First-principles data

crystal; symmetry; case; experiment; functional; atomic volume [Å³ per atom]
trigonal Ga3In3N4Sb2; P3m1; -; -; DFT-r2SCAN; 18.7
CsCl-type CdO; -; at 6 GPa; CdO (Fm-3m) at ambient pressure: volume = 12.94 Å³/atom (diffraction); r²SCAN-L; 11.9